magnesium difluoride (MgF2) in I4/m; r2SCAN meta-GGA; total magnetic moment per atom: 0.00 μB per atom
Ba2GaTaO6 in Fm-3m; DFT (PBEsol); minimum optical phonon frequency ω_min at the Γ point (imaginary modes negative): 126.1 cm-1; ε_∞ (isotropic average): 4.889; orientationally averaged refractive index in the long-wavelength limit: 2.211; birefringence (n_e − n_o): 0.000
erbium chromium boride ErCrB4 in Cmmm; DFT (PBE); G: 208.1 GPa; Young's modulus: 472 GPa
strontium tantalum oxynitride (SrTaO2N) in Ima2; G0W0@r²SCAN (with r²SCAN's spin-orbit coupling added); calculated lowest direct G₀W₀ quasiparticle gap including SOC: 2.68 eV; calculated energy of the minimum direct gap above E_g in G₀W₀ with SO coupling: 0.00 eV
Zn3Ga2 in R-3m; r2SCAN meta-GGA; ρ_0 × λ (∥ c): 6.039 10⁻¹⁶ Ω m²
intermetallic NiRuAl2 in P4/mmm; PET-OMat-S (machine-learned potential); minimum optical phonon frequency ω_min at the Γ point (imaginary modes negative): 160.7 cm-1
molybdenum titanium nitride MoTi2N3 in I4/mmm; LDA (VWN); DOS within ~0.2 eV of E_F: 0.502 states/eV per atom
calcium cobalt boride CaCo2B2 in I4/mmm; DFT (PBEsol); intrinsic (phonon-limited) resistivity along the easy transport direction at 300 K: 18.43 micro-ohm cm; ratio of the largest to the smallest principal resistivity: 1.98; line resistivity at 8 nm linewidth and 300 K (square cross-section): 44.2 micro-ohm cm
AuAlGeSe4 in Pccm; r2SCAN meta-GGA; volumetric mass density: 5.19 g/cm3; ΔE vs. competing phases: 12 meV per atom; atomization energy per atom: 3.51 eV atom⁻¹
C15 LaPt2 in Fd-3m; r2SCAN meta-GGA; Fermi velocity: 5.07 10⁵ m/s
SnTaN3 in Cc; r2SCAN meta-GGA; volumetric mass density: 6.02 g/cm3; ΔE vs. competing phases: 337 meV per atom; atomization energy per atom: 5.46 eV atom⁻¹
intermetallic DyPdGa2 in Cmcm; DFT (PBE) (remark: 4f moments left out); total magnetic moment per atom: 0.00 μB per atom
CaY2ThTe6 in P21/m; HSE06 hybrid DFT; calculated smallest direct band-gap energy E_g,dir: 1.75 eV
aluminium arsenide (AlAs), +1% uniaxial strain along [111]; GW (G0W0@PBE); calculated energy band gap: 1.98 eV; vs experiment: unstrained AlAs (F-43m): band gap 2.16 eV (approximate)
ZrCo6Ge3Si3 in P-6m2, +2% biaxial strain in the (0001) plane; PW91; calculated energy band gap: 0.00 eV
NaLiTa2O6 in R3; DFT (PBEsol); K_0: 122 GPa
CdCl2-type cadmium dibromide; rev-vdW-DF2; minimum optical phonon frequency ω_min at the Γ point (imaginary modes negative): 75.78 cm-1; isotropic average of the lattice thermal conductivity tensor at 300 K: 1.633 W m⁻¹ K⁻¹; basal-plane (⊥ c) lattice thermal conductivity at T = 300 K: 2.088 W m⁻¹ K⁻¹; lattice thermal conductivity in the c direction at 300 K: 0.723 W m⁻¹ K⁻¹; lattice thermal conductivity (κ_xx + κ_yy + κ_zz)/3 at 300 K with one isotope per element: 1.638 W m⁻¹ K⁻¹
indium gallium nitride InGaN2 in P3m1, +1.2% biaxial strain in the (0001) plane; DFT (PBEsol); m_e*: 0.05 mₑ
tantalum niobium phosphide TaNbP2 in Pc; DFT (PBE); VRH shear modulus G: 116.6 GPa; aggregate Young's modulus Y (VRH): 292.3 GPa; frequency of the highest optical mode at Γ in the computed cell: 402.8 cm-1; ΔH_mix relative to NbP (I41md) and TaP (I41md): -1.601 meV per atom; polycrystalline Poisson's ratio ν (Hill average): 0.253; polycrystalline longitudinal sound velocity: 6.354 km s⁻¹
Be(N3)Cl in Pnma; r²SCAN+rVV10; volumetric mass density: 1.91 g/cm3; ΔE vs. competing phases: 313 meV per atom; atomization energy per atom: 4.35 eV atom⁻¹
TiV4B4P3 in Amm2; r²SCAN+rVV10; total magnetic moment per atom: 0.00 μB per atom
thallium mercury oxide Tl2HgO2 in C2221; r²SCAN+rVV10; ΔE vs. competing phases: 25 meV per atom
intermetallic LaPt(010) slab in Cmcm; r2SCAN meta-GGA; non-dissociative CH4 adsorption energy with the r2SCAN functional: -0.15 eV
AuCu3-type YTl3 in Pm-3m; r2SCAN meta-GGA; G: 17.1 GPa; Young's modulus: 46 GPa
strontium ruthenium sulfide SrRuS2 in R-3m, (10-14) face; r2SCAN meta-GGA; valence band maximum below the vacuum level: 3.51 eV
nickel palladium gallium arsenide Ni4PdGaAs in P4/mmm; PBEsol with the coupling to phonons; electronic specific heat coefficient γ: 2.57 mJ/(mol K²)
BN in F-43m, +1.5% uniaxial strain along [110]; DFT (PBE); mean atomic volume: 6.0 Å^3/atom; vs experiment: unstrained BN (F-43m): volume 5.91 Å³/atom (diffraction)
CaMg4GeAs2 in P-3m1; r2SCAN meta-GGA; volumetric mass density: 3.19 g/cm3; ΔE vs. competing phases: 132 meV per atom; atomization energy per atom: 3.03 eV atom⁻¹
tantalum molybdenum sulfide TaMo2S6 in P3m1; r2SCAN meta-GGA (remark: the magnetic order is undecided); total magnetic moment per atom: 0.07 μB per atom
platinum aluminum tantalum oxide Pt2AlTaO8 in Immm; r2SCAN meta-GGA; calculated smallest direct band-gap energy E_g,dir: 0.73 eV
AsTe in P21/c; vdW-DF-cx; mean atomic volume: 26.3 Å^3/atom
TeO2 in P212121; r²SCAN+rVV10; volumetric mass density: 6.08 g/cm3; atomization energy per atom: 3.85 eV atom⁻¹; vs experiment: TeO2 (P41212): cohesive energy 3.57 eV per atom (heats of formation); TeO2 (tetragonal, P41212): density 5.99 g/cm³ (298 K, X-ray density)